Ag1 Ge2 Te3 in C2/c, #15, biaxial ε∥ = -1%, (010) plane by r2SCAN meta-GGA → lattice constant a 7.162 Å, lattice constant b 12.61 Å, lattice constant c 7.148 Å, density 6.947 g/cm³, mean distance to the nearest neighbour 2.892 Å, shortest distance from Ge to its first shell of neighbours 2.871 Å
Al4 As1 Au3 Ba2 in P-4m2, #115 by r2SCAN meta-GGA → density of states within about 0.2 eV of the Fermi level 0.515 states/eV per atom, shear modulus (Hill average) 28.76 GPa, Young's modulus (Hill average) 75.93 GPa, elastic constant C11 111.3 GPa, elastic constant C12 44.93 GPa, elastic constant C13 55.60 GPa
Na1 P1 Zn1 in P4/nmm, #129, zinc self-interstitial (Znᵢ) by HSE06 hybrid DFT → transition level above valence band (+2/+1) 0.57 eV, transition level below conduction band (+2/+1) 1.20 eV, transition level above valence band (+1/0) 0.95 eV, transition level below conduction band (+1/0) 0.82 eV
Cu1 P1 S1 Si1 in R3m, #160 by r2SCAN meta-GGA → elastic Debye temperature 475.9 K
Fe9 La1 Nb2 in R-3m, #166 by r2SCAN meta-GGA → states at the Fermi level 0.75 per eV per atom
CrCo3Te4 in P-43m by MACE-MPA-0 (machine-learned potential) (remark: without LO-TO splitting) → top optical phonon 242 cm-1
Ru1 Ta4 W1 in Cmmm, #65 by r2SCAN meta-GGA → spin polarisation of the current, negative for the minority spin 0.00 %, lowest plasma frequency of any direction 4.31 eV, highest plasma frequency of any direction 5.89 eV, resistivity times mean free path 13.0 10⁻¹⁶ Ω m², resistivity times mean free path, along the best axis 10.8 10⁻¹⁶ Ω m², resistivity times mean free path, along the worst axis 19.3 10⁻¹⁶ Ω m²
Cd1 O6 Rb2 Se2 in R-3m, #166 by r2SCAN meta-GGA → mean phonon frequency (Rb) 84 cm-1, mean phonon frequency (Cd) 121 cm-1, mean phonon frequency (Se) 251 cm-1, mean phonon frequency (O) 397 cm-1
Br4 Cl2 Cs2 Th1 in C2/m, #12 by r²SCAN+rVV10 shifted to the HSE06 gap → refractive index at long wavelengths 1.79, electronic permittivity 3.19, refractive index at 589 nm 1.82, birefringence at long wavelengths 0.037, birefringence at 589 nm 0.042, Abbe number 34
Ca2PdAuAl4 in Amm2 by r2SCAN meta-GGA → field gradient Vzz (Pd) 4.57 ×10²¹ V/m², field gradient's asymmetry (Pd) 0.42, quadrupole coupling size (Pd) 73.0 MHz, highest NQR line (Pd) 21.2 MHz
P1 Rh1 Y1 in I4₁md, #109 by r2SCAN meta-GGA → width of hyperbolic range 0.00 eV, mean interband ε2 from 800 to 2500 nm 27
Ge1 Li3 Na1 O4 in I4/m, #87 by r2SCAN meta-GGA → volume 10.6 Å³/atom; vs measured: Ge1 Li3 Na1 O4 (I41/a): volume 10.90 Å³/atom (293 K, diffraction)